Gold's first electron affinity is 2.31 eV. The first electron affinity of mercury is not positive, as its atom forms no stable anion.